Computed values

compound; symmetry; lab value; theory; remark; result
AgCoPO4; P-1; -; r2SCAN+U; -; "largest atomic moment 2.61 μB; magnetisation 0.00 T; lead of parallel spins over the best other order -4 meV per magnetic atom"
Ag2Zn2F7; Fd-3m; -; r²SCAN; the magnetic order is undecided; "largest atomic moment 0.34 μB; magnetisation 0.08 T; size of the spin polarisation at Fermi level 100 %; lead of parallel spins over the best other order 6 meV per magnetic atom"
VSe; P6_3/mmc; -; r2SCAN+rVV10; -; "largest atomic moment 2.36 μB; magnetisation 0.00 T; lead of parallel spins over the best other order -255 meV per magnetic atom"
Ti5MnCo6; Immm; -; r²SCAN; -; "largest atomic moment 3.59 μB; magnetisation 0.64 T; size of the spin polarisation at Fermi level 63 %; lead of parallel spins over the best other order 35 meV per magnetic atom"
Mn3Al2B2; Cmmm; -; r²SCAN; -; "largest atomic moment 2.97 μB; magnetisation 0.00 T; size of the spin polarisation at Fermi level 0.00 %; lead of parallel spins over the best other order -45 meV per magnetic atom"
GdSc22AlTe12S24; Pmm2; -; r2SCAN+rVV10; the magnetic order is undecided; "largest atomic moment 6.96 μB; magnetisation 0.05 T; lead of parallel spins over the best other order 0.0 meV per magnetic atom"
szomolnokite (FeSO4·H2O); -; -; r2SCAN+U; -; "largest atomic moment 3.47 μB; magnetisation 0.00 T; lead of parallel spins over the best other order -8 meV per magnetic atom"
NiCoO3; R-3; -; r2SCAN+U+rVV10; -; "largest atomic moment 1.32 μB; magnetisation 0.27 T; size of the spin polarisation at Fermi level 100 %; lead of parallel spins over the best other order 51.8 meV per magnetic atom"
Mg7Mn2O10; C2; -; HSE06; the magnetic order is undecided; "largest atomic moment 4.11 μB; magnetisation 0.00 T; lead of parallel spins over the best other order 0.0 meV per magnetic atom"
CaMnTe2; P-4m2; -; r²SCAN; -; "largest atomic moment 4.41 μB; magnetisation 0.00 T; lead of parallel spins over the best other order -42 meV per magnetic atom"
Fe4CoSn; P4/mmm; -; r²SCAN; -; "largest atomic moment 2.93 μB; magnetisation 0.00 T; size of the spin polarisation at Fermi level 0.00 %; lead of parallel spins over the best other order -6 meV per magnetic atom"
CaLa5In2; I4/mmm; -; r²SCAN; the magnetic order is undecided; "largest atomic moment 0.17 μB; magnetisation 0.00 T; size of the spin polarisation at Fermi level 0.00 %; lead of parallel spins over the best other order -3.3 meV per magnetic atom"
Mg2MnWO6; R3; -; HSE06; -; "largest atomic moment 4.11 μB; magnetisation 0.00 T; lead of parallel spins over the best other order -6 meV per magnetic atom"
WSeF2; P2/m; -; r2SCAN+U+rVV10; -; "largest atomic moment 0.55 μB; magnetisation 0.00 T; lead of parallel spins over the best other order -232 meV per magnetic atom"
Ca2RuO5; P2_12_12_1; -; HSE06; -; "largest atomic moment 0.95 μB; magnetisation 0.00 T; lead of parallel spins over the best other order -2 meV per magnetic atom"
GdY3V4O16; C222; -; r²SCAN; the magnetic order is undecided; "largest atomic moment 6.88 μB; magnetisation 0.25 T; lead of parallel spins over the best other order 0.0 meV per magnetic atom"
Fe6Ga2Al; C2/m; -; r²SCAN; -; "largest atomic moment 2.70 μB; magnetisation 1.57 T; size of the spin polarisation at Fermi level 12 %; lead of parallel spins over the best other order 66 meV per magnetic atom"
MgHg2Cd8RhS12; P1; -; r2SCAN+rVV10; -; "largest atomic moment 1.64 μB; magnetisation 0.00 T; lead of parallel spins over the best other order -10 meV per magnetic atom"
Mn4Fe3Al; Immm; -; r²SCAN; -; "largest atomic moment 3.41 μB; magnetisation 0.00 T; size of the spin polarisation at Fermi level 0.00 %"
FeAl; P2_1/m; FeAl (Pm-3m): ordered moment 0 μB (for Fe); r²SCAN; -; "largest atomic moment 2.53 μB; magnetisation 0.00 T; size of the spin polarisation at Fermi level 0.00 %; lead of parallel spins over the best other order -19 meV per magnetic atom"
Sc2Cr3O12; P-3; -; r²SCAN; the magnetic order is undecided; "largest atomic moment 2.14 μB; magnetisation 0.04 T; size of the spin polarisation at Fermi level 68 %; lead of parallel spins over the best other order -1 meV per magnetic atom"
Fe7Co2; P-3m1; -; rev-vdW-DF2; -; "largest atomic moment 2.62 μB; magnetisation 2.40 T; size of the spin polarisation at Fermi level 2 %; lead of parallel spins over the best other order 86 meV per magnetic atom"
MnHfN2; P2/c; -; r²SCAN; -; "largest atomic moment 4.08 μB; magnetisation 0.00 T; lead of parallel spins over the best other order -87 meV per magnetic atom"
TbMn4Si2; Cmmm; -; r²SCAN; 4f moments left out; "largest atomic moment 3.45 μB; magnetisation 0.00 T; size of the spin polarisation at Fermi level 0.00 %"